- MgAg7Zn4 (P-1): r2SCAN volume 16 Å³ per atom
- triclinic C24H26N2O18 (P-1): r²SCAN+rVV10 volume 9 Å³ per atom
- hexagonal AgIn2 (P6_3/mmc): r²SCAN+SOC volume 22 Å³ per atom; vs experiment: AgIn2 (I4/mcm): volume = 22.17 Å³/atom (diffraction)
- TiMo4 (R-3m): r2SCAN volume 16 Å³ per atom
- Na2AuH5 (I4mm): PET-OMat-S (machine-learned potential) volume 13 Å³ per atom
- cubic Bi13O20 (I23): r2SCAN volume 17 Å³ per atom; vs experiment: volume = 16.32 Å³/atom (diffraction)
- beta-domeykite (Cu3As) (P6_3cm): r2SCAN volume 13 Å³ per atom; vs experiment: Cu3As (P-3c1): volume = 13.48 Å³/atom (diffraction)
- Nb2W5 (R-3m): r2SCAN volume 16 Å³ per atom
- trigonal Lu3Zr2N2 (P-3m1): r2SCAN volume 19 Å³ per atom
- rhombohedral Ga2Al5P4As3 (R3m): r2SCAN volume 21 Å³ per atom
- gamma′-Ni3Al (Pm-3m): LDA volume 10 Å³ per atom
- trigonal HfSnO (P3m1): r²SCAN+rVV10 volume 20 Å³ per atom
- LiLaO2 (R-3m): HSE06 volume 14 Å³ per atom
- monoclinic CoNi5 (P2/m), (100)-plane biaxial strain: +0.5%: PBEsol volume 10 Å³ per atom
- triclinic LiGd7Cu15TaO32 (P1): r²SCAN+U volume 11 Å³ per atom
- trigonal Zr3TiAs2P2 (P3m1): r2SCAN volume 19 Å³ per atom
- trigonal Mg6Rh2Pd (P-3m1): rMS-RPBEl volume 17 Å³ per atom
- orthorhombic MgBe2Te3 (Cmc2_1): r²SCAN+rVV10 volume 26 Å³ per atom
- rhombohedral Mg4Ag3Sn (R-3m): r2SCAN volume 19 Å³ per atom
- monoclinic WNb2C3 (Cm): r²SCAN+SOC volume 11 Å³ per atom
- NiAl3Ge3 (P-3m1): r2SCAN volume 19 Å³ per atom
- monoclinic Ti3Ni2Si3Ge (Cm): PBEsol volume 14 Å³ per atom
- HfVS2Se2 (P-3m1): r²SCAN+rVV10 volume 22 Å³ per atom
- monoclinic SrLaYF8 (C2): vdW-DF-cx volume 14 Å³ per atom